{"compound": "K2SrGeO4", "space_group": "I-4", "method": "r2SCAN", "m* of holes parallel to the (001) plane [m₀]": 7.6, "m*h,∥c [m₀]": 26}
{"compound": "TlAgCu2F8", "space_group": "I422", "method": "r2SCAN", "conduction-band density-of-states effective mass [m₀]": 0.64, "Nc at 300 K [per cm³]": 1.3e+19, "energy distance to the next-lowest conduction band with the same spin orientation [eV]": 0.33, "hole effective mass mp* [m₀]": 49, "m*_DOS,h [m₀]": 24, "effective density of states in the valence band at 300 K [per cm³]": 2.9e+21}
{"compound": "Ag1 Br4 Na2 Rb1", "space_group": "Cmcm, no. 63", "method": "HSE06", "theoretical band gap [eV]": 4.16}
{"compound": "ordered Ba0.75Sr0.25O", "space_group": "Cmmm, no. 65", "system": "substitutional praseodymium on the strontium site (Pr(Sr)), growth conditions most conducive to defect formation", "method": "r²SCAN with HSE06 band edges", "remark": "further charges may be stable", "defect formation energy E^f for a mid-gap Fermi level [eV]": -1.68}
{"compound": "Ag1 In1 Se1 Te1", "space_group": "Cc, no. 9", "method": "r²SCAN+rVV10", "me* at 15° from the ab-plane normal [m₀]": 0.065, "electron m* (∥ b) [m₀]": 0.078, "conduction-band effective mass at 15° from the a axis [m₀]": 0.079}
{"compound": "B3 Cr2", "space_group": "Cmcm, no. 63", "system": "uniaxially strained by -1% along [010]", "method": "r2SCAN", "unit-cell edge length a [angstrom]": 2.921, "lattice parameter b [angstrom]": 17.93, "c [angstrom]": 2.942, "mass per unit volume [g/cm³]": 5.881, "mean nearest-neighbor separation [angstrom]": 1.901, "shortest B–X distance (X in the first shell) [angstrom]": 1.696, "lab value": "B3 Cr2 (Cmcm): a = 3.026, b = 18.115, c = 2.954 Å (diffraction, on the paper's own axes); unstrained B3 Cr2 (orthorhombic, Cmcm): density 5.6 g/cm³"}
{"compound": "melt-quenched amorphous SiC2.346N0.5 (mass density 2.732 g cm⁻³)", "method": "r²SCAN+rVV10", "remark": "a learned potential made the glass", "pressure [GPa]": 1.5}
{"compound": "crystalline PtTa on amorphous HfSiO4 with 2 O/nm² between them", "method": "r²SCAN with HSE06 band edges", "remark": "a learned potential made the glass; doubtful", "p-SBH [eV]": 4.345}
{"compound": "MoCoNi4", "space_group": "C2/m", "method": "r²SCAN+SOC", "Mo orbital moment for magnetization along the b axis [Bohr magnetons]": -0.003, "Co orbital moment for magnetization along the b axis [Bohr magnetons]": 0.064}
{"compound": "As2 Ba2 Ge1", "space_group": "P21/c, no. 14", "method": "r²SCAN+rVV10", "minimum Ge–As interatomic distance [angstrom]": 2.39, "minimum Ba–As interatomic distance [angstrom]": 3.27}
{"compound": "CeCo4B4-type YRh4B4", "system": "(001) slab", "method": "r2SCAN", "r2SCAN E_ads(CH4, molecular) [eV]": -0.34}
{"compound": "Ba3 Li2 O6 Ta1", "space_group": "P-3m1, no. 164", "method": "r2SCAN", "density of states at the Fermi energy [per eV per atom]": 0.13}